First-principles data

a-Si0.5K0.3P0.2O1.65; r2SCAN+rVV10 (remark: a learned potential made the glass; this method failed its lab check; its conductivities tend to be low); κAF(300 K): 0.527 W/(m·K); coefficient of thermal diffusivity at room temperature: 0.310 mm²/s
C16H12CdN10S2 in P-1, no. 2, (011) surface, H-terminated, with CH beneath; r2SCAN+rVV10; calculated surface band gap: 2.93 eV
BaZn3 in Pmmn; DFT-r2SCAN; critical temperature Tc (Coulomb pseudopotential μ* = 0.10): 3.7 K; critical temperature Tc (Coulomb pseudopotential μ* = 0.16): 2.0 K
Mg5Ni in P-62m, Ca substituting for Mg (next to 10 Mg and 2 Ni), 1 in 30; DFT-PBEsol; DOS within ~0.4 eV of EF: 0.446 states/eV per atom
baddeleyite-type titanium dioxide in P2_1/c, no. 14; DFT-PBEsol; bulk elastic modulus: 197 GPa; vs experiment: bulk modulus 290 GPa (powder, high-pressure X-ray diffraction)
Bi1 Ga5 P4 in I-4, no. 82; r2SCAN+rVV10; formation energy per atom: -0.36 eV/atom
Ga2 Na8 O7 in P2_1/c, no. 14, V_Ga, lattice site 4e (0.19, 0.72, 0.15), growth environment where the defect forms most readily; r2SCAN with HSE06 band edges (remark: further charges may be stable); defect formation energy E^f for a mid-gap Fermi level: 2.93 eV
Mg1 Ni1 Pt1 Ti1 in F-43m, no. 216; DFT-r2SCAN; bulk elastic modulus: 156 GPa
Ag1 Y4 Zn3 in P4/mmm, no. 123; DFT-r2SCAN; (ρλ)_max (worst transport axis): 17.3 ×10⁻¹⁶ Ω m²
Co1 O6 Pt2 in P-31m, no. 162, absolute temperature 600 K; r2SCAN+U; v_median of heat carriers along the axis of smallest κ: 1.4 km/s; median lifetime of the phonons responsible for heat conduction along the hardest heat-flow direction: 8.6 ps
silica (SiO2) in C2, no. 5, under biaxial strain of -0.8% in the (010) plane; DFT-PBEsol; lowest optical-branch frequency at the BZ center (negative for an imaginary mode): 36.36 cm⁻¹
Ta12WO33 in C2, electrons; r2SCAN + SOC; Seebeck coefficient (1e+18 cm⁻³ doping, 600 K): -568 μV K⁻¹; Seebeck coefficient (1e+19 cm⁻³ doping, 600 K): -371 μV K⁻¹; Seebeck coefficient (1e+20 cm⁻³ doping, 600 K): -181 μV K⁻¹; Seebeck coefficient (1e+21 cm⁻³ doping, 600 K): -50 μV K⁻¹
Hf3 N4 Sc2 in P-3m1, no. 164; DFT-PBEsol; DOS within ~0.2 eV of EF: 0.348 states/eV per atom; G_VRH: 117.9 GPa; Hill-averaged Young's modulus: 298.1 GPa; elastic stiffness c11: 421.5 GPa; elastic stiffness c12: 99.05 GPa; elastic stiffness c13: 112.3 GPa
Ag2 Mg1 Si1 Te4 in I-42m, no. 121, (100) surface, 6.3 Å thick film; DFT-HSE06; mean nearest-neighbour (NN) spacing: 2.598 angstrom; height difference between the highest and lowest nuclei in the film: 5.790 angstrom; minimum interatomic distance: 2.504 angstrom
Nb6 Ta5 Ti1 in Immm, no. 71; DFT-r2SCAN; DOS(EF): 1.47 per eV per atom
Li1 O5 Pa1 V1 in C2/c, no. 15; DFT-HSE06; size of the largest magnetic moment inside any vanadium atomic sphere: 0.71 Bohr magnetons